Computed values

* tetragonal KNaTe (#129): r²SCAN+rVV10, at 300 K with vibrations phonon-corrected volume V at 300 K from the r2SCAN meta-GGA 35.15 Å3/atom [lab value: KNaTe (Pnma): volume = 33.78 Å³/atom (diffraction)]
* CaBe2P2 (P-3m1): r²SCAN, at 300 K with vibrations phonon-corrected volume V at 300 K from the r2SCAN meta-GGA 16.25 Å3/atom
* hexagonal Hf2Zr3Ir3N (#193): r²SCAN, at 300 K with vibrations phonon-corrected volume V at 300 K from the r2SCAN meta-GGA 17.16 Å3/atom
* Ag10Te4Br3 (Cmcm): r²SCAN, at 300 K with vibrations phonon-corrected volume V at 300 K from the r2SCAN meta-GGA 25.48 Å3/atom [lab value: volume = 24.45 Å³/atom (293 K, diffraction)]